By experiment, one obtains for C5H5O2S (P-1, Z = 2, 296 K, diffraction) a conventional cell volume of 268 Å³.
By experiment, one obtains for HoFe6Sn6 (Immm, 78 atoms per cell, diffraction) a conventional cell volume of 1340 Å³.